Calculated properties

Within r2SCAN + spin-orbit coupling, K4Mg3H10 in I4/mmm is found to have a hole-band spin splitting of 0.00 meV, a valence-band spin-splitting strength α_v of 0.00 eV Å, a spin splitting Δ_CB of 0.00 meV and a conduction-band spin-splitting coefficient α of 0.00 eV Å. Within r²SCAN, Ni2RhAl3 in P4/mmm, #123 is found to have a 11 component of the elastic stiffness tensor in Voigt notation of 279 GPa, a 12 component of the elastic stiffness tensor in Voigt notation of 131 GPa, a 13 component of the elastic stiffness tensor in Voigt notation of 158 GPa, a 33 component of the elastic stiffness tensor in Voigt notation of 244 GPa, a 44 component of the elastic stiffness tensor in Voigt notation of 130 GPa and a 66 component of the elastic stiffness tensor in Voigt notation of 127 GPa. Zn3PAt3 in Pm, #6 was studied in r2SCAN shifted to the HSE06 gap + spin-orbit coupling, where its n_∞ equals 2.61, its clamped-ion dielectric permittivity ε(∞) equals 6.83, its optical constant n at 589 nm equals 2.89, its long-wavelength refractive-index anisotropy equals 0.065, its optical anisotropy Δn (589 nm) equals 0.093 and its direct optical absorption onset E_onset at 1 μm⁻¹ equals 1.60 eV. Within r2SCAN+U, 1T-Li2NiO2 is found to have a formation enthalpy of -1.7 eV atom⁻¹. Y3CrO6 in R-3 was studied in r2SCAN+U, where its rms vibrational amplitude of yttrium in the c direction at 298 K equals 0.067 Å, its u_rms,⊥c(Y, 298 K) equals 0.060 Å, its rms vibrational amplitude of chromium in the c direction at 298 K equals 0.061 Å, its u_rms,⊥c(Cr, 298 K) equals 0.057 Å, its rms vibrational amplitude of oxygen in the c direction at 298 K equals 0.079 Å and its u_rms,⊥c(O, 298 K) equals 0.072 Å. TaVFe in Imma was studied in r²SCAN, where its 11 component of the elastic stiffness tensor in Voigt notation equals 294 GPa, its 12 component of the elastic stiffness tensor in Voigt notation equals 114 GPa, its 13 component of the elastic stiffness tensor in Voigt notation equals 155 GPa, its 22 component of the elastic stiffness tensor in Voigt notation equals 384 GPa, its 23 component of the elastic stiffness tensor in Voigt notation equals 129 GPa and its 33 component of the elastic stiffness tensor in Voigt notation equals 307 GPa. Within r²SCAN, Er2Cu(SO4)2(TeO3)2 in P-1, #2 (at T = 300 K) is found to have a frequency below which phonons contribute 50% of κ_L in 100 nm grains of 53 cm-1 and a frequency below which phonons contribute 90% of κ_L in 100 nm grains of 275 cm-1. CrV(PO4)2 in P1, #1 was studied in r2SCAN+U, where its energy above the convex hull equals 57 meV atom⁻¹ and its ρ_calc equals 3.47 g/cm^3. Within r²SCAN, ceria (CeO2) in Fm-3m, #225 is found to have a position of the strongest Raman peak of 435 cm-1, an area % of the strongest Raman peak of 100, an absolute Raman efficiency of the dominant peak of 4400 ×10⁻⁹ per cm per sr, a total Raman scattering efficiency S of 4400 ×10⁻⁹ per cm per sr and an average ion-clamped dielectric constant of 6.93. In the lab, CeO2 (Fm-3m) shows an electronic permittivity of 5.31 (single crystal, transmissivity and reflectivity). An aluminum dopant on a magnesium site (Al_Mg) in MgCdTe2 in I-42d, #122 (Δμ at the growth limit of lowest defect ΔH_f) was studied in r2SCAN+rVV10 with HSE06 band edges, where its charge-state +1 formation energy (E_F at the VB maximum) equals -1.23 eV, its charge-state 0 formation energy (E_F at the VB maximum) equals 1.19 eV and its charge-state -1 formation energy (E_F at the VB maximum) equals 3.72 eV. Within r2SCAN+rVV10, K2SeI2Br4 in I4/m, #87 is found to have an occupied Br 4p band center relative to the valence band maximum of -1.42 eV. Within r²SCAN, ZnAl2Se3S in P1, #1 is found to have a phonon cutoff frequency of 458 cm-1, a highest long-wavelength LO phonon frequency ω_LO of 458 cm-1, an average phonon frequency ⟨ω⟩ of 214 cm-1, a Debye temperature θ_D from the average phonon frequency of 410 K, a width of the widest forbidden frequency range between phonon bands of 49 cm-1 and a zero-point energy correction of 39.7 meV atom⁻¹. Within MS2, GaAl5P5As in P3m1, #156 is found to have a hole effective mass m_h* harmonically averaged over directions of 0.416 mₑ. Within r2SCAN+rVV10, a film of AgLaOS(001) on Bi2O2Se(103) is found to have a work of separation per unit area of 0.964 J/m2, a minimum distance across the interface d_min of 2.37 Å and an interfacial dipole energy of 0.205 eV. Ta2VSe2S4 in R3m, #160 was studied in HSE06, where its computed energy band gap equals 0.0 eV. BaHfN2 in P4/nmm, #129 was studied in PBEsol, with the gap widened to HSE06's, where its high-frequency dielectric constant with the band gap corrected to the HSE06 value equals 6.2 and its static dielectric constant with the band gap corrected to the HSE06 value equals 32.3. Within r²SCAN, TiRuIr6 in P4/mmm is found to have an absorption cross section per particle volume (C_abs/V) for a small sphere immersed in water, 400 to 700 nm of 7.2 μm²/μm³ and an absorption cross section per particle volume (C_abs/V) for a small sphere immersed in water, 700 to 1350 nm of 2.7 μm²/μm³. La7YAl8O24 in Pm-3m, #221 was studied in r²SCAN, where its E(VB) − E(VB−1) equals 0.00 eV. Within r²SCAN, KAlSi3O8 in P-1, #2 is found to have a V_zz(K) of 1.48 ×10²¹ V/m², an EFG asymmetry (K) of 0.76, a K quadrupolar coupling constant C_Q (absolute value) of 2.16 MHz, a highest K NQR frequency of 1.18 MHz, a V_zz(Al) of -0.78 ×10²¹ V/m² and an EFG asymmetry (Al) of 0.33. Within HSE06, La2Ni3P4 in P-4m2, #115 is found to have a computed energy band gap of 0.0 eV. ZrGaAl2 in I4/mmm, #139 was studied in HSE06, where its softest optical mode frequency at q = 0 (negative if unstable) equals 80.01 cm-1. Within MS-B86bl, a L10 VRh(1 0 1) slab (8.7 Å slab) is found to have an electronic density of states near the Fermi level (within about 0.2 eV) of 1.136 states/eV per atom. KAgF6 in R-3m, #166 (under 3 GPa pressure) was studied in PBEsol (remark: without LO-TO splitting), where its highest phonon wavenumber at q = 0 (without LO–TO splitting) equals 630 cm-1. L12 Fe3Ga (at T = 300 K) was studied in r²SCAN, where its third-order anharmonic force in classically sampled thermal configurations as a percent of the harmonic force equals 13, its % of heat-carrying phonon scattering from 4ph processes equals 8 and its percentage of κ_lat carried by phonon coherences equals 2. Within r²SCAN, a Ni2B(2 0 1) slab in Cmce, #64 (spin polarization neglected) is found to have a surface energy γ of 2.4 J/m2. La3Pd2Pt2Ge4 in Immm, #71 was studied in r²SCAN, where its absorptive part of the interband relative permittivity at 0.5 eV equals 64, its absorptive part of the interband relative permittivity at 0.75 eV equals 36, its absorptive part of the interband relative permittivity at 1 eV equals 26, its absorptive part of the interband relative permittivity at 1.25 eV equals 21, its absorptive part of the interband relative permittivity at 1.5 eV equals 14 and its absorptive part of the interband relative permittivity at 2 eV equals 9.2. Within r2SCAN + spin-orbit coupling, holes in La6BO6N3 in Cmcm (remark: The undoped crystal's own electrons and holes change the coefficient by 10 μV/K or more up to 10¹⁸ per cm³ at 900 K, and the second set's often at heavier doping and lower temperature too. Those values hang on the gap, and on giving electrons and holes the same relaxation time. r2SCAN usually makes a gap too narrow. HSE06 gives these bands a gap of 2.02 eV) is found to have a Seebeck coefficient at 600 K and a carrier concentration of 1e+18 cm⁻³ of 714 uV/K, a Seebeck coefficient at 600 K and a carrier concentration of 1e+19 cm⁻³ of 515 uV/K, a Seebeck coefficient at 600 K and a carrier concentration of 1e+20 cm⁻³ of 316 uV/K and a Seebeck coefficient at 600 K and a carrier concentration of 1e+21 cm⁻³ of 106 uV/K. Sr6P3N in R-3 was studied in r2SCAN+rVV10, where its specific isochoric heat capacity c_v at T = 298 K equals 0.371 J/g·K. Tl2SmTbS4 in P2/m was studied in r2SCAN+rVV10, where its m_e* (DOS) equals 2.0 mₑ, its conduction-band effective DOS at 300 K equals 7.2e+19 per cm³, its energy of the next conduction band above the lowest one equals 0.03 eV, its hole eff. mass equals 0.36 mₑ, its density of states effective mass of holes equals 0.39 mₑ and its valence band effective density of states N_v at 300 K equals 6e+18 per cm³. Zn6SeSTe4 in I222, #23 was studied in HSE06, where its softest optical mode frequency at q = 0 (negative if unstable) equals 50.67 cm-1. A vacancy on the zinc sublattice (V_Zn) in Zn4P6ON12 in I-43m, #217 was studied in r2SCAN with HSE06 band edges, where its transition level ε(1−/2−) measured from the VBM equals 1.52 eV and its transition level ε(1−/2−) measured down from the CBM equals 3.12 eV. MnAl2Sb2(PO4)6 in R-3, #148 was studied in r2SCAN+U and HSE06, where its ω_LO,max equals 1347 cm-1.